Simulation summary

- ε-gallium(II) selenide: DD-r²SCANH with spin-orbit coupling minimum direct energy gap less the fundamental gap with the dielectric-dependent hybrid DD-r²SCANH 0.00 eV
- ZrScCo4Si4 (space group Cmmm): LDA V/N 12.9 A^3/atom
- Mn2UN (space group P4/nmm, #129): r²SCAN+rVV10 theoretical band-gap energy 0.00 eV
- LiF3 (space group P6222, #180), spin-paired calculation: PBE mass density 1.71 g cm⁻³, cohesive energy 2.68 eV atom⁻¹
- ZrS2, sheet, two layers, turned 180°, S over a deeper S: optB88-vdW binding energy per unit area between the two layers 0.360 J m⁻²
- C (carbon) (space group Fd-3m, #227), uniaxial strain ε = +1.6% along [001]: RPBE lowest zone-centre optic mode frequency (negative when imaginary) 1254 cm^-1
- Mo4S5Se3 (space group P3m1), -1% biaxial strain in the (0001) plane: PBE+D3(BJ) hole conductivity effective mass (directional harmonic mean) 1.067 m_e, strain energy per atom 2.992 meV/atom, average in-plane stress (tensile positive) -2.683 GPa
- L10 CdPd: AM05 V/N 16.5 A^3/atom [experiment: volume 16.64 Å³/atom (diffraction)]